monoclinic wolframite-type copper tungstate, (010) biaxial strain, ε = +2%
functional: r2SCAN
remark: not the ground state
volume: 11 Å³/atom
experiment: unstrained CuWO4 (P-1): volume 11.10 Å³/atom (diffraction)

C4H17N2O12P3Zn2 (space group Pc)
functional: r²SCAN+rVV10
volume: 9 Å³/atom
experiment: volume 9.29 Å³/atom (295 K, diffraction)

PtCu4Au3 (space group I4/mmm)
functional: r2SCAN
volume: 14 Å³/atom

Zr2CSn (space group R-3m)
functional: r²SCAN+SOC
volume: 18 Å³/atom

Ba5AsI5 (space group C2/m)
functional: r²SCAN+rVV10
volume: 44 Å³/atom

FeIr4 (space group I4/m)
functional: r2SCAN
remark: not the ground state
volume: 14 Å³/atom

Bi2O3 (space group P-421c)
functional: r2SCAN
volume: 17 Å³/atom
experiment: volume 16.88 Å³/atom (diffraction)

C13H13FO4S (space group P-1)
functional: r²SCAN+rVV10
volume: 10 Å³/atom

Y3BiTe2 (space group Immm)
functional: r²SCAN+rVV10
volume: 30 Å³/atom

Pb2S3 (space group R-3m)
functional: rVV10
volume: 26 Å³/atom

HfMn2Sb2 (space group I4/mmm)
functional: r2SCAN
volume: 20 Å³/atom

Y2PdAl (space group P4/mmm)
functional: r2SCAN
volume: 23 Å³/atom

GeHfO3 (space group R3m)
functional: PBEsol
volume: 14 Å³/atom

NbCo2B (space group P21/c)
functional: r2SCAN
volume: 11 Å³/atom

ordered In0.25Al0.75As (space group P1)
functional: HSE06
volume: 24 Å³/atom

Cd3Te2S (space group P31m)
functional: r2SCAN
volume: 32 Å³/atom

Sr2Ru4GaGeAs2 (space group Amm2)
functional: r²SCAN+SOC
volume: 19 Å³/atom

TaCo3 (space group I4/mmm)
functional: PBEsol
volume: 12 Å³/atom
experiment: TaCo3 (Pm-3m): volume 12.36 Å³/atom (diffraction)

zabuyelite (lithium carbonate) (space group C2/c)
functional: B3LYP
volume: 10 Å³/atom
experiment: volume 9.74 Å³/atom (diffraction)

Ni3Ga2Zn (space group P-3m1)
functional: SCAN+rVV10
volume: 12 Å³/atom

L12 Pd3Sn
functional: optB86b-vdW
volume: 16 Å³/atom
experiment: volume 15.61 Å³/atom (diffraction)

tungsten monoboride (space group Pnma)
functional: r2SCAN
volume: 10 Å³/atom
experiment: WB (I41/amd): volume 10.27 Å³/atom (diffraction)

YRu2P2 (space group I4/mmm)
functional: MS-PBEl
volume: 16 Å³/atom

C15H26O3S (space group P1)
functional: r²SCAN+rVV10
volume: 8 Å³/atom
experiment: volume 8.56 Å³/atom (293 K, diffraction)

Sc8RuPtPd4Zn2 (space group C2/m)
functional: HSE06
volume: 18 Å³/atom

Ce2ZrGeN5 (space group Cmc21)
functional: r2SCAN
volume: 13 Å³/atom

pyrite iron disulfide (space group Pa-3)
functional: HSE06+D3
volume: 13 Å³/atom
experiment: volume 13.24 Å³/atom (diffraction)

HfNb2WO10 (space group P4), under an applied pressure of 10 GPa
functional: HSE06
volume: 12 Å³/atom

scandium aluminate perovskite (space group Pnma)
functional: r2SCAN
volume: 9 Å³/atom
experiment: volume 9.30 Å³/atom (293 K, diffraction)

Rb2Ag2SeTe (space group P-6m2)
functional: r2SCAN
volume: 32 Å³/atom

InSnCrCl6 (space group P3)
functional: rVV10
volume: 25 Å³/atom

LaScAu4Zn2 (space group R-3m)
functional: r2SCAN
volume: 20 Å³/atom